* pseudowollastonite (CaSiO3) (C2/c): r2SCAN+U ΔSCF, scaled to measurement estimated energy of Ce³⁺'s lowest 4f-5d absorption 3.71 eV
* triclinic Hf7SrO15 (P-1): PBEsol ΔSCF, scaled to measurement estimated energy of Ce³⁺'s lowest 4f-5d absorption 3.13 eV
* tetragonal MgBa2F6 (I4/mmm): r2SCAN+U ΔSCF, scaled to measurement estimated energy of Ce³⁺'s lowest 4f-5d absorption 4.09 eV
* cubic Mg7CaO8 (Fm-3m): PBEsol ΔSCF, scaled to measurement estimated energy of Ce³⁺'s lowest 4f-5d absorption 2.93 eV